First-principles data

r2SCAN+D4 run on NH₄GaF₃ (space group Fm-3m) finished: volume = 9.4 Å³ per atom
DFT-PBEsol run on atokite (SnPd₃) finished: volume = 15.7 Å³ per atom [observed: volume 15.71 Å³/atom (diffraction)]
DFT-r2SCAN run on titanium zinc oxide (Ti₃ZnO) (space group Pm-3m) finished: volume = 13.7 Å³ per atom
DFT-r2SCAN run on B2 iron monoaluminide, non-spin-polarized finished: volume = 11.5 Å³ per atom [observed: FeAl (Pm-3m): volume 12.32 Å³/atom (diffraction)]
DFT-r2SCAN run on KFe2S4 (space group I4/m) finished: volume = 23.7 Å³ per atom
DFT-PBEsol run on TiHf₂C₂N (space group P-3m1) finished: volume = 11.2 Å³ per atom
GFN1-xTB (tight binding) run on zirconium titanium oxide (ZrTi₃O₈) (space group C222) finished: volume = 10.8 Å³ per atom
DFT (LDA) run on tetragonal zirconium dihydride, P = 10 GPa finished: volume = 8.2 Å³ per atom [observed: ZrH2 (I4/mmm) at ambient pressure: volume 9.25 Å³/atom (diffraction)]
DFT-r2SCAN run on TiAuAl (space group P63/mmc) finished: volume = 16.4 Å³ per atom
DFT-PBEsol run on Heusler AlCu₂Zr (space group Fm-3m) finished: volume = 14.7 Å³ per atom
DFT-PBE run on famatinite Cu₃SbS₄ finished: volume = 20.0 Å³ per atom [observed: volume 19.49 Å³/atom (diffraction)]
DFT-HSE06 run on sodium calcium silver antimonide (Na₂Ca₃AgSb₃) (space group Amm2) finished: volume = 27.6 Å³ per atom
AM05 run on Rb (rubidium) (space group Fm-3m) finished: volume = 73.2 Å³ per atom [observed: Rb (Im-3m): volume 87.10 Å³/atom (5 K, diffraction)]
DFT-r2SCAN run on gadolinium bismuth oxide (GdBiO₃) (space group R-3) finished: volume = 15.9 Å³ per atom
DFT-r2SCAN run on lanthanum beryllium nickel oxide (La₂BeNiO₆) (space group Fm-3m) finished: volume = 10.4 Å³ per atom
PET-MAD-S 1.6 (machine-learned potential) run on titanium tantalum silicide (TiTaSi₄) (space group F222) finished: volume = 14.1 Å³ per atom